Simulation summary

alpha-SnO in P4/nmm by r2SCAN+rVV10 → shear modulus 29.8 GPa, Young's modulus 73.6 GPa, Poisson ratio 0.23, density 6.52 g/cm³, hydrostatic bulk modulus 34.7 GPa, universal anisotropy index 6.3; vs lab value: density 6.446 g/cm³ (tetragonal, 273 K), bulk modulus 35 GPa (powder, energy-dispersive X-ray diffraction under pressure)
TlLaP2S6 in P21/c by r2SCAN+rVV10 → shear modulus 13.1 GPa, Young's modulus 34.3 GPa, Poisson ratio 0.31, density 4.13 g/cm³, hydrostatic bulk modulus 29.6 GPa, universal anisotropy index 1.5
Sr2BiI in R-3m by r2SCAN+rVV10 → shear modulus 15 GPa, Young's modulus 37 GPa
Zr3Se4 in Cmmm by r2SCAN+rVV10 → shear modulus 44 GPa, Young's modulus 113 GPa
MgCoNiIn in F-43m by r2SCAN meta-GGA → shear modulus 63.0 GPa, Young's modulus 158 GPa, Poisson ratio 0.26, density 7.31 g/cm³, hydrostatic bulk modulus 108 GPa, universal anisotropy index 1.2
LiPd2In4 in P4/mmm by r2SCAN meta-GGA → shear modulus 34 GPa, Young's modulus 91 GPa
Nb4SiC3 MAX phase by r2SCAN meta-GGA → shear modulus 136 GPa, Young's modulus 345 GPa
LaY3As4 in Cmmm by r2SCAN+rVV10 → shear modulus 53.8 GPa, Young's modulus 132 GPa, Poisson ratio 0.23, density 5.70 g/cm³, hydrostatic bulk modulus 80.0 GPa, universal anisotropy index 0.59